r2SCAN+U predicts that Co5AsO8 in R-3m has a theoretical bandgap of 0.0 eV.

evGW@r2SCAN gives ordered Sn0.5Ge0.25Si0.25 in P-4m2 (-1.5% biaxial strain in the (001) plane) (remark: doubtful) a theoretical bandgap of 0.5 eV.

DFT-HSE06 gives the (110) surface of ZnNbSc2 in P4/mmm (8.7 Å film) a theoretical bandgap of 0.0 eV.

DD-r2SCANH with spin-orbit coupling predicts that In2ZnCu2S5 in Cm has a theoretical bandgap of 1.2 eV.

DFT-HSE06 gives CuYOS in P4/nmm a theoretical bandgap of 2.7 eV.

DFT-PBEsol predicts that SnCdK2 in Cmcm has a theoretical bandgap of 0.0 eV.

r2SCAN+rVV10 predicts that M-Nb2O5 has a theoretical bandgap of 1.9 eV. Measurements on Nb2O5 (phase not stated) find a band gap of 3.4 eV (approximate).

rev-vdW-DF2 gives Ca2Ti2SnSiO10 in C2 a theoretical bandgap of 2.7 eV.

DFT-r2SCAN gives the (001) surface of K2UO4 in I4/mmm (13.2 Å film) a theoretical bandgap of 2.2 eV.

r2SCAN+D3(BJ)+SOC gives Bi4SOSe2Cl4 in Cm a theoretical bandgap of 1.1 eV.

TASK gives A-type La2O3 (+3.6% shear strain between [0001] and [1-100]) a theoretical bandgap of 5.2 eV. As measured, unstrained La2O3 (P-3m1) has a band gap of 6.0 eV.

DFT-HSE06 predicts that Al2CrTa3C2 in P3m1 has a theoretical bandgap of 0.0 eV.

DFT-r2SCAN predicts that MgSc3C in Pmmm has a theoretical bandgap of 0.0 eV.

DFT-HSE06 gives Ni15CoFe4 in P4/mmm (-2% uniaxial strain along [110]) a theoretical bandgap of 0.0 eV.

DFT-HSE06 predicts that the (001) surface of Au4Si in C2221 (7.8 Å film) has a theoretical bandgap of 0.0 eV.

DFT-r2SCAN gives scheelite-type ScVO4 in I41/a a theoretical bandgap of 2.8 eV. As measured, ScVO4 (I41/amd) has an optical gap of 3.49 eV (77 K, lowest band of the luminescence excitation spectrum).

DFT-r2SCAN gives wurtz-stannite CdLi2GeO4 a theoretical bandgap of 3.1 eV.

DFT-r2SCAN predicts that the (10-10) surface of Zn4Sc2YMg in R-3m (5.4 Å film) has a theoretical bandgap of 0.0 eV.

HSE12 gives Bi2VZr3Ti3 in P-62m (on the lattice of Hf3Zr3VBi2) a theoretical bandgap of 0.0 eV.

DFT-r2SCAN gives Ta3N2 in P-31m a theoretical bandgap of 0.0 eV.

DFT-HSE06 gives Zr8Pd5Pt3Sn2Ge2Si4 in Cm a theoretical bandgap of 0.9 eV.

DFT-HSE06 gives C13H17NO3SSe2 in P-1 a theoretical bandgap of 2.7 eV.

DFT-HSE06 gives CoCsS2 in R3m a theoretical bandgap of 2.1 eV.

r2SCAN+U gives ThCe4O9 in I-4 a theoretical bandgap of 0.0 eV.

DFT-HSE06 predicts that Zn3Mn2Hf in P4/mmm (on the lattice of HfTi2Zn3) has a theoretical bandgap of 0.0 eV.

GW (G₀W₀@HSE06) predicts that GaIn2Y2N5 in R-3m (-2.25% biaxial strain in the (10-10) plane) has a theoretical bandgap of 2.4 eV.

DFT-r2SCAN predicts that Ni12SiSb3 in P4/mmm has a theoretical bandgap of 0.0 eV.

DD-RSH-CAM with spin-orbit coupling gives Ga4Ba3O9 in P-1 a theoretical bandgap of 6.6 eV.

SCAN0 predicts that PbSnBeMgAs4 in C2 (I-4 order) has a theoretical bandgap of 1.5 eV.

DFT-r2SCAN predicts that BeP2 in C2/c has a theoretical bandgap of 1.1 eV.

DFT-HSE06 gives BaGeF6 in R-3m a theoretical bandgap of 8.7 eV.

DFT-HSE06 gives the (100) surface of Li2HgSiSe4 in I-42m (11.4 Å film) a theoretical bandgap of 2.1 eV.